Within DFT-PBE, Ge3Sn [P2/m] is found to have a lowest zone-centre optic mode frequency (negative when imaginary) of 37.08 cm⁻¹.
Within DFT-r2SCAN, Be2ThN2 [P-3m1] is found to have a formation energy from the elements of -1.1 eV atom⁻¹.
Sr2CaZnSn2 [Pmc2_1] was studied in DFT-HSE06, where its net magnetization equals 0.0 μB/atom.
A neutral O vacancy (site 4 of 5) in monoclinic Sc2O3 (30-atom cell) was studied in DFT-PBE, where its calculated widest DOS gap near the Fermi level EF equals 2.244 eV and its calculated E_gap (HOMO-LUMO) equals 1.027 eV. Experimentally, undoped Sc2O3 (Ia-3) has a band gap of 5.7 eV.
Ca2Pb [P6_3/mmc] (temperature: 300) was studied in self-consistent phonons (a learned potential corrected by r2SCAN+rVV10, on DFT's structure as the potential relaxed it when warm), where its minimum static SCPH frequency in the supercell at room temperature with a machine-learned potential corrected to r2SCAN equals -24 cm⁻¹, its SCPH static frequency of the lowest cell-doubling phonon at room temperature with an r2SCAN-corrected MLIP equals -24 cm⁻¹, its static SCPH frequency of the lowest zone-center optical mode at room temperature using an r2SCAN-corrected MLIP equals 56 cm⁻¹, its anharmonicity measure σ including zero-point motion at room temperature from SCPH with an r2SCAN-corrected potential equals 0.32, its volume at room temperature from SCPH with an r2SCAN-corrected machine-learned potential equals 31.12 Å3/atom and its σ^A (300 K, SCPH, r2SCAN-corrected MLIP, no zero-point motion) equals 0.31.
Within r2SCAN+rVV10, K3TaS4 [P-43m] is found to have a formation energy from the elements of -1.3 eV atom⁻¹.
Within revPBE, NiCuSn2 [P-3m1] is found to have a calculated bandgap energy of 0.0 eV.
MgHgTe2 [P-4m2] was studied in DFT-HSE06, where its formation energy from the elements equals -0.7 eV atom⁻¹.
SnSiO4 [C2221] (+2.4% uniaxial strain along [100]) was studied in DFT-PBE, where its static εr equals 5.
Within DFT-r2SCAN, Li6CaPb2 [P-3m1] is found to have a crystal density of 4.59 g/cm3, a formation energy with respect to competing phases of 12 meV atom⁻¹, an atomisation energy per atom of 2.32 eV atom⁻¹ and a total DOS at the Fermi energy of 0.08 per eV per atom.
Cu: the Cu(111) surface with 2 Si and 2 H added, structure 2f2514 was studied in DFT-r2SCAN, where its energy change from the start equals -1.72 eV.
Within r2SCAN+rVV10, Na2ZnSn2S6 [Fdd2] is found to have a formation energy from the elements of -0.8 eV atom⁻¹.
Within DFT-r2SCAN, CaAlF5 [Pnma] (gap: HSE06, wavelength: 589, thickness: 500) is found to have a calculated Kane energy parameter of the lowest vertical band-to-band transition of 0.00 eV.
Ti2GeN [P63/mmc] was studied in DFT-r2SCAN, where its formation energy from the elements equals -1.3 eV atom⁻¹.
Within DFT-r2SCAN, LuAgGa [P-62m] is found to have a bulk modulus B0 of 90 GPa.
Within DFT-r2SCAN, C15 HfW2 is found to have a crystal density of 16.61 g/cm3, a formation energy with respect to competing phases of -166 meV atom⁻¹, an atomisation energy per atom of 7.60 eV atom⁻¹ and a total DOS at the Fermi energy of 0.36 per eV per atom. In experiments on it, the density is 16.8 g/cm³ (approximate).
Within DFT-r2SCAN, CaTiN2 [I-42d] is found to have a crystal density of 3.37 g/cm3, a formation energy with respect to competing phases of 80 meV atom⁻¹ and an atomisation energy per atom of 5.65 eV atom⁻¹.
Within DFT-PBE, NiPd [P4/mmm] (3 + 3 superlattice) is found to have an electronic density of states near the Fermi level (within about 0.4 eV) of 1.520 states/eV per atom, a spin polarization P close to the Fermi level of -49.42 % and a maximum site-projected spin moment of 0.741 μ_B.
Within MACE-MPA-0 (machine-learned potential), silver subfluoride (Ag2F) [P-3m1] (+2% uniaxial strain along [1-100]) is found to have an energy difference ΔE with respect to the unstrained lattice of 0.976 meV atom⁻¹ and a uniaxial stress (tension positive) of 1.014 GPa.
Within LAK, spinel Mg2SiO4 (+2.4% uniaxial strain along [001]) (remark: doubtful) is found to have an orientationally averaged effective hole mass (harmonic average) of 5.179 m_0.
β-PdCu (at 10 GPa) was studied in DFT-r2SCAN, where its electron-phonon resistivity at 300 K equals 3 μΩ-cm. As measured, PdCu (Pm-3m) at ambient pressure has a resistivity of 5.48 μΩ cm (polycrystal, 295 K, resistometry).
Within PBEsol+DMFT at 600 K, paramagnetic, SrPbMnO4 [P4/mbm] (double counting: following, kelvin: 600) is found to have a PM-phase electronic gap within DMFT of 0.6 eV, a largest long-lived local moment of the paramagnet along a single axis from dynamical mean-field theory of 3.0 μ_B and a largest instantaneous local magnetic moment along one axis from DMFT of 3.17 μ_B.
CuIrF6 [P-1] was studied in DFT-r2SCAN, where its net magnetization equals 0.2 μB/atom.
KB4F13 [P1] was studied in DFT-HSE06, where its calculated Eg (direct) equals 10.56 eV.
CdZnS2 [P3m1] was studied in DFT-PBEsol, where its elastic stiffness constant C13 equals 47.98 GPa, its elastic stiffness constant C33 equals 128.2 GPa, its elastic stiffness constant C44 equals 19.54 GPa, its polycrystalline Poisson's ratio ν (Hill average) equals 0.349, its polycrystalline longitudinal elastic wave velocity vl equals 4.637 km s⁻¹ and its transverse wave speed cT in a polycrystalline solid equals 2.235 km s⁻¹.
NaLi2BeAlS4 [C2] was studied in r2SCANh, where its net magnetization equals 0.0 μB/atom.
Within DFT-r2SCAN, Li2Si4O9 [R3] is found to have a formation energy from the elements of -2.9 eV atom⁻¹.
YB2 [P6/mmm] (on the lattice of ScB2) was studied in r2SCAN+rVV10, where its electronic density of states near the Fermi level (within about 0.2 eV) equals 0.342 states/eV per atom and its avg. Fermi velocity vF equals 5.639 10⁵ m/s.
Within DFT-r2SCAN, CsMn(CN)3 [Fm-3m] is found to have a maximum atomic magnetic moment μ_max of 4.19 μ_B, a magnetization of 0.00 T and a lowest energy among non-FM spin configurations, referenced to FM of -19 meV per magnetic atom.
Within DFT-r2SCAN, KPbBiF8 [I-4] is found to have a cell volume per atom of 16 Å3/atom.
Within DFT-r2SCAN, CsRb2BiF6 [R3] is found to have a cell volume per atom of 23 Å3/atom.
Within VASP (PBEsol), SiC (polytype 4H, dopant Al, dopant concentration 10^17/cm³, growth temp. 1400 °C, anion share 0.7) is found to have a decimal logarithm of the hole number density per cubic centimetre of 16.73 and a supersaturation Δμ of -1.34 eV.